1. Cu3MgCo4O12 (space group Im-3): r2SCAN+U enthalpy of formation -1.09 eV atom⁻¹
2. SrHg2Br6 (space group C2/m): r2SCAN+rVV10 enthalpy of formation -1.11 eV atom⁻¹
3. Fe5Rh6Ge (space group P2/m): r²SCAN enthalpy of formation -0.29 eV atom⁻¹
4. MgNi2Ga (space group Fm-3m): HSE06 enthalpy of formation -0.36 eV atom⁻¹
5. HfZrNiP (space group P21/m): r²SCAN enthalpy of formation -1.04 eV atom⁻¹
6. TaO (tantalum monoxide) (space group Pm-3m), spin-unpolarized: r²SCAN enthalpy of formation -2.16 eV atom⁻¹
7. B2 HfRu (space group Pm-3m): vdW-DF2 enthalpy of formation -0.81 eV atom⁻¹ [measured: formation enthalpy = -184 kJ/mol (by calorimetry)]
8. NaZr2AsTe2 (space group R-3m): r2SCAN+rVV10 enthalpy of formation -1.24 eV atom⁻¹
9. V2Cr3Si (space group P-1): r²SCAN enthalpy of formation -0.21 eV atom⁻¹
10. Ti2GeO6 (space group Ibam): r2SCAN+U enthalpy of formation -2.71 eV atom⁻¹
11. BaThO3 (barium thorate) (space group Pnma): r²SCAN enthalpy of formation -3.63 eV atom⁻¹
12. TaRu2In (space group Fm-3m): RPA@r2SCAN enthalpy of formation -0.42 eV atom⁻¹
13. KLi2ScI6 (space group R3): r2SCAN+rVV10 enthalpy of formation -1.42 eV atom⁻¹
14. Rh2PdAl3 (space group P4/mmm): LAK enthalpy of formation -0.99 eV atom⁻¹
15. NaCaRhCl6 (space group P-31c): r2SCAN+rVV10 enthalpy of formation -1.79 eV atom⁻¹
16. C10H6ClNO (space group P21/c): r2SCAN+rVV10 enthalpy of formation -0.08 eV atom⁻¹